Simulation summary

BaSr2Zn3O6 in C2 / HISS / mean atomic volume 16 Å^3/atom
BaSnZrTiO6 in P4mm, -1.5% biaxial strain in the (001) plane / MACE-MPA-0 (machine-learned potential) / mean atomic volume 15 Å^3/atom
TiNb6In in Pm-3 / r²SCAN / mean atomic volume 18 Å^3/atom
Th2HfTaSb2 in P-4m2 / r²SCAN / mean atomic volume 26 Å^3/atom
PdNiCuSn in Pmmm / r²SCAN-L / mean atomic volume 14 Å^3/atom
Sc4Hf3O12 in P-1 / r²SCAN / mean atomic volume 12 Å^3/atom
Hf0.75Zr0.25O2 in Pbca, configurationally random alloy / r²SCAN / mean atomic volume 11 Å^3/atom
Sc3TaN4 in Pm-3m / r²SCAN / mean atomic volume 11 Å^3/atom
Pu3BrCl7 in P3m1 / r²SCAN+rVV10 / mean atomic volume 33 Å^3/atom
Au2HgSiTe4 in I-42m / WC / mean atomic volume 31 Å^3/atom
Ru4Rh2NiAl7 in C2/m / r²SCAN / mean atomic volume 13 Å^3/atom
NbPt3S8 in P-3m1, +2.4% biaxial strain in the (0001) plane / r²SCAN+D3(BJ) / mean atomic volume 19 Å^3/atom
Pd13Sb2 in P-1 / r²SCAN / mean atomic volume 16 Å^3/atom
BiSbNb2O8 in Cm / r²SCAN / mean atomic volume 14 Å^3/atom
GaN, no spin / r²SCAN / mean atomic volume 11 Å^3/atom [expt.: GaN (P63mc): volume = 11.52 Å³/atom (diffraction)]
stannite Cu2ZnSiTe4 in I-42m, -0.75% uniaxial strain along [110] / PET-OMAD-S (machine-learned potential) / mean atomic volume 26 Å^3/atom
U3Co3Sb4 in I-43d / r²SCAN / mean atomic volume 21 Å^3/atom
La2S3 in C2/m / r²SCAN+D3(BJ)-ATM+SOC / mean atomic volume 31 Å^3/atom [expt.: La2S3 (Pnma): volume = 25.78 Å³/atom (diffraction)]
Li4MnNbW2O12 in P1 / r²SCAN / mean atomic volume 10 Å^3/atom
Ti4Fe in I4/m / r²SCAN / mean atomic volume 16 Å^3/atom
Sc2NCl2 in P-3m1 / vdW-DF3-opt2 / mean atomic volume 17 Å^3/atom
Hg3Zn2S4Te in R3m / PET-MAD-S 1.6 (machine-learned potential) / mean atomic volume 25 Å^3/atom
Sr2Pt2Ga in C2/c / r²SCAN / mean atomic volume 23 Å^3/atom
Bi2Te2O5(TeO3)2 in P21/c / r²SCAN / mean atomic volume 16 Å^3/atom [expt.: volume = 15.40 Å³/atom (diffraction)]